Simulation summary

compound & symmetry & case & functional & result & experimental value \\
\hline
GaBAs$_{2}$ & #115 & - & PBEsol & lowest zone-centre optic mode frequency (negative when imaginary) 110.5 1/cm; average linear thermal expansion coefficient at room temperature 5.571 ppm/K; linear thermal expansivity normal to the c-axis at room temperature 5.202 ppm/K; linear thermal expansion coefficient parallel to the c axis at room temperature 6.310 ppm/K; thermodynamic Grüneisen parameter γ$_{th}$ at room temperature 0.821; constant-pressure heat capacity (Cp) at room temperature 84.32 J/(mol K) & - \\
antiperovskite Sc$_{3}$BPb & - & - & PBEsol & lowest zone-centre optic mode frequency (negative when imaginary) 110.2 1/cm; average linear thermal expansion coefficient at room temperature 9.290 ppm/K; thermodynamic Grüneisen parameter γ$_{th}$ at room temperature 1.301; constant-pressure heat capacity (Cp) at room temperature 110.00 J/(mol K); entropy S at T = 298.15 K 145.75 J/(mol K) & - \\
antifluorite dimagnesium stannide (Mg2Sn) & - & at 0.5 GPa & PBEsol & lowest zone-centre optic mode frequency (negative when imaginary) 194.4 1/cm; average linear thermal expansion coefficient at room temperature 15.47 ppm/K; thermodynamic Grüneisen parameter γ$_{th}$ at room temperature 1.379; constant-pressure heat capacity (Cp) at room temperature 72.15 J/(mol K); entropy S at T = 298.15 K 102.00 J/(mol K) & Mg2Sn (Fm-3m) at ambient pressure: linear thermal expansion coefficient = 16 10⁻⁶/K (300 K), Grüneisen parameter = 1.27 (high-temperature value, thermal expansion), heat capacity = 72.5 J/(mol K) (300 K), standard entropy = 101.5 J/(mol K) (298 K) \\
BaAgSF & #129 & - & PET-OMAD-S (machine-learned potential) & lowest zone-centre optic mode frequency (negative when imaginary) 47.17 1/cm; average linear thermal expansion coefficient at room temperature 20.87 ppm/K; thermodynamic Grüneisen parameter γ$_{th}$ at room temperature 1.815; constant-pressure heat capacity (Cp) at room temperature 98.08 J/(mol K); entropy S at T = 298.15 K 153.16 J/(mol K) & - \\
CuS$_{2}$ (copper disulphide) & #205 & - & PET-OMAD-S (machine-learned potential) & lowest zone-centre optic mode frequency (negative when imaginary) 101.6 1/cm; average linear thermal expansion coefficient at room temperature 13.99 ppm/K; thermodynamic Grüneisen parameter γ$_{th}$ at room temperature 1.593; constant-pressure heat capacity (Cp) at room temperature 69.24 J/(mol K); entropy S at T = 298.15 K 88.71 J/(mol K) & - \\
antiperovskite Sc$_{3}$AlC & - & - & PET-OMAD-S (machine-learned potential) & lowest zone-centre optic mode frequency (negative when imaginary) 183.0 1/cm; average linear thermal expansion coefficient at room temperature 7.779 ppm/K; thermodynamic Grüneisen parameter γ$_{th}$ at room temperature 1.133; constant-pressure heat capacity (Cp) at room temperature 108.25 J/(mol K); entropy S at T = 298.15 K 118.55 J/(mol K) & - \\
Pt$_{5}$InP & #123 & - & PBEsol & lowest zone-centre optic mode frequency (negative when imaginary) 60.55 1/cm; average linear thermal expansion coefficient at room temperature 9.643 ppm/K; thermodynamic Grüneisen parameter γ$_{th}$ at room temperature 2.667; constant-pressure heat capacity (Cp) at room temperature 171.01 J/(mol K); entropy S at T = 298.15 K 269.22 J/(mol K) & - \\
HfPtSi & F-43m & - & PBEsol & lowest zone-centre optic mode frequency (negative when imaginary) 183.9 1/cm; mean electronic dielectric constant ε$_{∞}$ 15.31; average linear thermal expansion coefficient at room temperature 6.158 ppm/K; thermodynamic Grüneisen parameter γ$_{th}$ at room temperature 1.554; constant-pressure heat capacity (Cp) at room temperature 69.87 J/(mol K); entropy S at T = 298.15 K 94.59 J/(mol K) & - \\
ThCr2Si2-type Co$_{2}$ScSi$_{2}$ & - & - & PET-OMAD-S (machine-learned potential) & lowest zone-centre optic mode frequency (negative when imaginary) 196.7 1/cm; average linear thermal expansion coefficient at room temperature 8.359 ppm/K; thermodynamic Grüneisen parameter γ$_{th}$ at room temperature 1.532; constant-pressure heat capacity (Cp) at room temperature 106.95 J/(mol K); entropy S at T = 298.15 K 109.20 J/(mol K) & - \\
α-zirconium (Zr) & - & - & PBEsol & lowest zone-centre optic mode frequency (negative when imaginary) 67.95 1/cm; average linear thermal expansion coefficient at room temperature 5.317 ppm/K; thermodynamic Grüneisen parameter γ$_{th}$ at room temperature 0.854; constant-pressure heat capacity (Cp) at room temperature 25.00 J/(mol K); entropy S at T = 298.15 K 40.95 J/(mol K) & linear thermal expansion coefficient = 5.78 10⁻⁶/K (hcp), Grüneisen parameter = 1.09, heat capacity = 25.2 J/(mol K) (α, 300 K), standard entropy = 9.18 cal/(mol K) (298 K) \\
epsilon-HfH2 & I4/mmm & - & PET-OMAD-S (machine-learned potential) & lowest zone-centre optic mode frequency (negative when imaginary) 1101 1/cm; average linear thermal expansion coefficient at room temperature 4.613 ppm/K; thermodynamic Grüneisen parameter γ$_{th}$ at room temperature 1.085; constant-pressure heat capacity (Cp) at room temperature 30.06 J/(mol K); entropy S at T = 298.15 K 42.09 J/(mol K) & - \\
LiCu$_{2}$Zn & #225 & - & PBEsol & lowest zone-centre optic mode frequency (negative when imaginary) 135.7 1/cm; average linear thermal expansion coefficient at room temperature 20.79 ppm/K; thermodynamic Grüneisen parameter γ$_{th}$ at room temperature 1.928; constant-pressure heat capacity (Cp) at room temperature 93.96 J/(mol K); entropy S at T = 298.15 K 126.36 J/(mol K) & - \\
Be$_{5}$Pd & #216 & - & PET-OMAD-S (machine-learned potential) & lowest zone-centre optic mode frequency (negative when imaginary) 272.1 1/cm; average linear thermal expansion coefficient at room temperature 11.92 ppm/K; thermodynamic Grüneisen parameter γ$_{th}$ at room temperature 1.585; constant-pressure heat capacity (Cp) at room temperature 106.26 J/(mol K); entropy S at T = 298.15 K 84.42 J/(mol K) & - \\
ZnGeN2 & R-3m & - & LDA & lowest zone-centre optic mode frequency (negative when imaginary) 97.65 1/cm; average linear thermal expansion coefficient at room temperature 11.67 ppm/K; linear thermal expansivity normal to the c-axis at room temperature 10.73 ppm/K; linear thermal expansion coefficient parallel to the c axis at room temperature 13.55 ppm/K; thermodynamic Grüneisen parameter γ$_{th}$ at room temperature 2.300; constant-pressure heat capacity (Cp) at room temperature 80.24 J/(mol K) & - \\
AlB2-type yttrium diboride (YB2) & - & at 8 GPa & PET-OMAD-S (machine-learned potential) & lowest zone-centre optic mode frequency (negative when imaginary) 359.2 1/cm; average linear thermal expansion coefficient at room temperature 5.879 ppm/K; linear thermal expansivity normal to the c-axis at room temperature 3.992 ppm/K; linear thermal expansion coefficient parallel to the c axis at room temperature 9.654 ppm/K; thermodynamic Grüneisen parameter γ$_{th}$ at room temperature 1.228; constant-pressure heat capacity (Cp) at room temperature 52.65 J/(mol K) & YB2 (P6/mmm) at ambient pressure: linear thermal expansion coefficient = 9.4 10⁻⁶/K (along a, 300 to 900 K), linear thermal expansion coefficient = 9.4 10⁻⁶/K (in the basal plane, 300 to 900 K), linear thermal expansion coefficient = 8.5 10⁻⁶/K (along c, 300 to 900 K) \\
gamma-TiAl & P4/mmm & at 2 GPa & PET-OMAD-S (machine-learned potential) & lowest zone-centre optic mode frequency (negative when imaginary) 274.8 1/cm; average linear thermal expansion coefficient at room temperature 9.935 ppm/K; thermodynamic Grüneisen parameter γ$_{th}$ at room temperature 1.454; constant-pressure heat capacity (Cp) at room temperature 44.88 J/(mol K); entropy S at T = 298.15 K 47.02 J/(mol K) & TiAl (δ) at ambient pressure: standard entropy = 52.3 J/(mol K) (298 K); TiAl (L1_0, P4/mmm) at ambient pressure: linear thermal expansion coefficient = 11 10⁻⁶/K \\
Rb$_{2}$PtC$_{2}$ & #164 & - & PET-OMAD-S (machine-learned potential) & lowest zone-centre optic mode frequency (negative when imaginary) 35.28 1/cm; average linear thermal expansion coefficient at room temperature 21.77 ppm/K; linear thermal expansivity normal to the c-axis at room temperature 35.18 ppm/K; linear thermal expansion coefficient parallel to the c axis at room temperature -5.037 ppm/K; thermodynamic Grüneisen parameter γ$_{th}$ at room temperature 1.355; constant-pressure heat capacity (Cp) at room temperature 107.35 J/(mol K) & - \\
Li$_{2}$O (dilithium oxide) & #225 & - & PBEsol & lowest zone-centre optic mode frequency (negative when imaginary) 444.8 1/cm; average linear thermal expansion coefficient at room temperature 20.18 ppm/K; thermodynamic Grüneisen parameter γ$_{th}$ at room temperature 1.393; constant-pressure heat capacity (Cp) at room temperature 53.76 J/(mol K); entropy S at T = 298.15 K 36.87 J/(mol K) & linear thermal expansion coefficient = 33.6 10⁻⁶/K (300 to 1280 K, mean linear coefficient), heat capacity = 54.1 J/(mol K) (298 K), standard entropy = 38 J/(mol K) (cubic) \\
TaMo$_{2}$ & #139 & - & PBEsol & lowest zone-centre optic mode frequency (negative when imaginary) 168.0 1/cm; average linear thermal expansion coefficient at room temperature 4.856 ppm/K; linear thermal expansivity normal to the c-axis at room temperature 4.829 ppm/K; linear thermal expansion coefficient parallel to the c axis at room temperature 4.911 ppm/K; thermodynamic Grüneisen parameter γ$_{th}$ at room temperature 1.552; constant-pressure heat capacity (Cp) at room temperature 71.10 J/(mol K) & - \\
NiCu$_{2}$ & #71 & - & PET-OMAD-S (machine-learned potential) & lowest zone-centre optic mode frequency (negative when imaginary) 156.0 1/cm; average linear thermal expansion coefficient at room temperature 14.06 ppm/K; thermodynamic Grüneisen parameter γ$_{th}$ at room temperature 2.057; constant-pressure heat capacity (Cp) at room temperature 71.55 J/(mol K); entropy S at T = 298.15 K 89.58 J/(mol K) & - \\
CdZn$_{3}$O$_{4}$ & #8 & - & PET-OMAD-S (machine-learned potential) & lowest zone-centre optic mode frequency (negative when imaginary) 57.69 1/cm; average linear thermal expansion coefficient at room temperature 2.738 ppm/K; thermodynamic Grüneisen parameter γ$_{th}$ at room temperature 0.396; constant-pressure heat capacity (Cp) at room temperature 164.80 J/(mol K); entropy S at T = 298.15 K 199.12 J/(mol K) & - \\
BaGe$_{2}$ (barium digermanide) & #164 & - & PET-OMAD-S (machine-learned potential) & lowest zone-centre optic mode frequency (negative when imaginary) 103.0 1/cm; average linear thermal expansion coefficient at room temperature 18.23 ppm/K; linear thermal expansivity normal to the c-axis at room temperature 22.78 ppm/K; linear thermal expansion coefficient parallel to the c axis at room temperature 9.145 ppm/K; thermodynamic Grüneisen parameter γ$_{th}$ at room temperature 1.665; constant-pressure heat capacity (Cp) at room temperature 74.34 J/(mol K) & - \\
AuCu3-type YIn$_{3}$ & #221 & - & PET-OMAD-S (machine-learned potential) & lowest zone-centre optic mode frequency (negative when imaginary) 93.84 1/cm; average linear thermal expansion coefficient at room temperature 20.47 ppm/K; thermodynamic Grüneisen parameter γ$_{th}$ at room temperature 2.156; constant-pressure heat capacity (Cp) at room temperature 101.48 J/(mol K); entropy S at T = 298.15 K 177.68 J/(mol K) & linear thermal expansion coefficient = 18.2 10⁻⁶/K (293 K, X-ray diffraction) \\
InBr (indium monobromide) & #63 & - & PET-OMAD-S (machine-learned potential) & lowest zone-centre optic mode frequency (negative when imaginary) 21.94 1/cm; average linear thermal expansion coefficient at room temperature 45.03 ppm/K; thermodynamic Grüneisen parameter γ$_{th}$ at room temperature 2.115; constant-pressure heat capacity (Cp) at room temperature 53.70 J/(mol K); entropy S at T = 298.15 K 113.96 J/(mol K) & heat capacity = 51 J/(mol K) (298 K), standard entropy = 113 J/(mol K) (298 K) \\
TaN (tantalum(III) nitride) & #194 & - & PET-OMAD-S (machine-learned potential) & lowest zone-centre optic mode frequency (negative when imaginary) 134.2 1/cm; average linear thermal expansion coefficient at room temperature 4.899 ppm/K; linear thermal expansivity normal to the c-axis at room temperature 9.878 ppm/K; linear thermal expansion coefficient parallel to the c axis at room temperature -5.060 ppm/K; thermodynamic Grüneisen parameter γ$_{th}$ at room temperature 1.555; constant-pressure heat capacity (Cp) at room temperature 38.22 J/(mol K) & TaN (hcp): linear thermal expansion coefficient = 3.6 10⁻⁶/K; TaN (phase not stated): linear thermal expansion coefficient = 3.6 10⁻⁶/K (294 to 977 K, approximate), heat capacity = 41 J/(mol K) \\
α-ditantalum carbide (Ta2C) & #164 & - & PBEsol & lowest zone-centre optic mode frequency (negative when imaginary) 129.8 1/cm; average linear thermal expansion coefficient at room temperature 4.143 ppm/K; linear thermal expansivity normal to the c-axis at room temperature 4.301 ppm/K; linear thermal expansion coefficient parallel to the c axis at room temperature 3.827 ppm/K; thermodynamic Grüneisen parameter γ$_{th}$ at room temperature 1.401; constant-pressure heat capacity (Cp) at room temperature 59.79 J/(mol K) & linear thermal expansion coefficient = 7.8 10⁻⁶/K, heat capacity = 60.95 J/(mol K) (298.15 K) \\
AlB2-type ZrB2 & P6/mmm & at 5 GPa & PBEsol & lowest zone-centre optic mode frequency (negative when imaginary) 474.1 1/cm; average linear thermal expansion coefficient at room temperature 4.242 ppm/K; linear thermal expansivity normal to the c-axis at room temperature 3.654 ppm/K; linear thermal expansion coefficient parallel to the c axis at room temperature 5.416 ppm/K; thermodynamic Grüneisen parameter γ$_{th}$ at room temperature 1.305; constant-pressure heat capacity (Cp) at room temperature 47.28 J/(mol K) & ZrB2 (P6/mmm) at ambient pressure: linear thermal expansion coefficient = 6.98 10⁻⁶/K (293 to 1773 K), linear thermal expansion coefficient = 6.6 10⁻⁶/K (polycrystal, in the basal plane, 298 to 1023 K, high-temperature X-ray diffraction), heat capacity = 48.24 J/(mol K) (298.15 K, adiabatic calorimetry); ZrB2 (hexagonal, P6/mmm) at ambient pressure: linear thermal expansion coefficient = 5.9 10⁻⁶/K (along c, 298 to 1273 K) \\
Al3P2Sb & P3m1 & - & PET-OMAD-S (machine-learned potential) & lowest zone-centre optic mode frequency (negative when imaginary) 60.06 1/cm; average linear thermal expansion coefficient at room temperature 3.306 ppm/K; linear thermal expansivity normal to the c-axis at room temperature 3.917 ppm/K; linear thermal expansion coefficient parallel to the c axis at room temperature 2.083 ppm/K; thermodynamic Grüneisen parameter γ$_{th}$ at room temperature 0.439; constant-pressure heat capacity (Cp) at room temperature 129.54 J/(mol K) & - \\
C40 VSi2 & P6422 & - & PBEsol & lowest zone-centre optic mode frequency (negative when imaginary) 156.4 1/cm; average linear thermal expansion coefficient at room temperature 7.656 ppm/K; thermodynamic Grüneisen parameter γ$_{th}$ at room temperature 1.530; constant-pressure heat capacity (Cp) at room temperature 63.90 J/(mol K); entropy S at T = 298.15 K 55.83 J/(mol K) & linear thermal expansion coefficient = 11.2 10⁻⁶/K (298 K), heat capacity = 63.45 J/(mol K) (298.15 K), standard entropy = 59 J/(mol K) (hexagonal, 298 K) \\
MgCd2S3 & P3m1 & - & PET-OMAD-S (machine-learned potential) & lowest zone-centre optic mode frequency (negative when imaginary) 37.99 1/cm; average linear thermal expansion coefficient at room temperature 4.168 ppm/K; thermodynamic Grüneisen parameter γ$_{th}$ at room temperature 0.462; constant-pressure heat capacity (Cp) at room temperature 137.10 J/(mol K); entropy S at T = 298.15 K 199.38 J/(mol K) & - \\
BaZn$_{2}$Si$_{2}$ & #139 & - & PBEsol & lowest zone-centre optic mode frequency (negative when imaginary) 74.87 1/cm; average linear thermal expansion coefficient at room temperature 14.29 ppm/K; thermodynamic Grüneisen parameter γ$_{th}$ at room temperature 1.543; constant-pressure heat capacity (Cp) at room temperature 119.55 J/(mol K); entropy S at T = 298.15 K 169.70 J/(mol K) & - \\
hcp Sc & P63/mmc & - & PET-OMAD-S (machine-learned potential) & lowest zone-centre optic mode frequency (negative when imaginary) 135.3 1/cm; average linear thermal expansion coefficient at room temperature 8.460 ppm/K; thermodynamic Grüneisen parameter γ$_{th}$ at room temperature 0.733; constant-pressure heat capacity (Cp) at room temperature 23.98 J/(mol K); entropy S at T = 298.15 K 34.72 J/(mol K) & linear thermal expansion coefficient = 10.2 10⁻⁶/K (α, close-packed hexagonal, polycrystal, 297 K), Grüneisen parameter = 1.16 (hcp (α), 298 K), heat capacity = 24.5 J/(mol K) (hexagonal), standard entropy = 35 J/(mol K) (hexagonal) \\